According to PBE0, a Zr atom occupying an Al lattice site complexed with a Be atom occupying an Al lattice site (Zr_Al–Be_Al) in AlN has a (+1/0) donor level above the valence band of 0.83 eV and a (0/-1) acceptor level above the valence band of 5.40 eV.

According to r²SCAN, La4RuAu3 (space group No. 6) has a density of states at the Fermi level with spin-orbit coupling of 0.72 per eV per atom.

According to PBEsol, MgZr2N3 (space group No. 62) has a N(E) within ~0.4 eV of EF of 0.167 states/eV per atom.

At the r²SCAN + spin-orbit coupling level, Ni3Pt (space group Pmmn) shows an orbital moment of Pt for c-axis magnetisation of 0.100 μ_B and a Pt orbital moment for magnetization along the a axis of 0.100 μ_B.

At the r²SCAN + spin-orbit coupling level, Cu2ScGaO4 (space group No. 164) shows a hole-band spin splitting of 0.00 meV, a k-linear spin-splitting coefficient of the valence band of 0.00 eV Å, a CB spin splitting of 0.00 meV and a spin-splitting coefficient α for conduction electrons of 0.00 eV Å.

At the r²SCAN level, MgHfIr2 (space group No. 225) shows a Poisson's ratio (Voigt–Reuss–Hill average) of 0.273, a polycrystalline P-wave velocity of 4.799 km/s, a polycrystalline transverse sound velocity of 2.680 km/s and a θD from the mean sound velocity of 353.1 K.

According to TM, Zn3As2 (space group No. 167) has a cell volume per atom of 17.8 Å3/atom. As measured, Zn3As2 (Pn-3m) has a volume of 19.61 Å³/atom (diffraction).

According to r²SCAN, RbSr(CO3)F (space group No. 187) (remark: without LO-TO splitting) has a highest phonon wavenumber at q = 0 (without LO–TO splitting) of 1445 cm-1.